Computed values

According to r²SCAN, Y3Ni4Zn7 in C2/m has a plasma energy ħω_p of 3.61 eV, an rms band velocity at the Fermi level of 4.04 ×10⁵ m/s, a product of electrical resistivity ρ and carrier mean free path λ of 16.6 ×10⁻¹⁶ Ω m², a plasma frequency along the direction where it is lowest of 2.79 eV, a maximum plasma frequency of 4.68 eV and a ρλ product along the best axis of 10.4 ×10⁻¹⁶ Ω m².

According to r2SCAN+rVV10, GaSiAsS in P3m1 has an energy cost of exfoliation per unit area (ΔE_exf) of 15.1 meV/Å², an exfoliation energy E_exf of 43 meV atom⁻¹, an E_exf (lower-energy stacking) of 16.0 meV/Å² and a vacuum level difference between the two sides of the monolayer of 0.04 eV.

At the r2SCAN+rVV10 level, cubic SnTe(100) on top of orthorhombic ScAlN2(010) [wurtzite (10-10)] shows an interfacial work of separation of 1.28 J m-2, a minimum distance across the interface d_min of 2.17 Å and an interfacial dipole shift of 1.83 eV.

At the r2SCAN+rVV10 level, KInSiS4 in Cmcm shows a number of 3p electrons per potassium atom in filled states of 6.0, an occupied K 3p band center relative to the valence band maximum of -13.23 eV, a number of 5s electrons per indium atom in filled states of 0.9, an occupied In 5s band center relative to the valence band maximum of -6.24 eV, a number of 5p electrons per indium atom in filled states of 1.5 and a number of 3p electrons per silicon atom in filled states of 2.2.

At the r2SCAN+rVV10 shifted to the HSE06 gap level, sanguite (potassium trichlorocuprate(II)) in P21/c shows a refractive index extrapolated to infinite wavelength of 1.82, an electronic dielectric constant of 3.32, a refractive index at a wavelength of 589 nm of 1.92, a Δn (long-wavelength limit) of 0.270, a birefringence (λ = 589 nm) of 0.404 and an Abbe number (νd) of 7.5. Measurements on KCuCl3 (P21/c) find a refractive index of 1.67 (at 589 nm, least principal value, grain immersion in white light).

At the r2SCAN+rVV10 level, GaGeSe4 in I-42m shows a bulk modulus B of 27 GPa.

According to r²SCAN, Sr2PtScO6 in C2/m has a magnetization M of 0.10 μB/atom.

At the r2SCAN+rVV10 level, amorphous Si64Ge31P5 oxide (remark: a learned potential made the glass; the cells have voids) shows a harmonic heat capacity at 100 K of 0.243 J/(g K), a harmonic heat capacity at 150 K of 0.369 J/(g K), a harmonic heat capacity at 200 K of 0.473 J/(g K), a harmonic heat capacity at 250 K of 0.559 J/(g K), a harmonic heat capacity at 300 K of 0.631 J/(g K) and a harmonic heat capacity at 400 K of 0.739 J/(g K).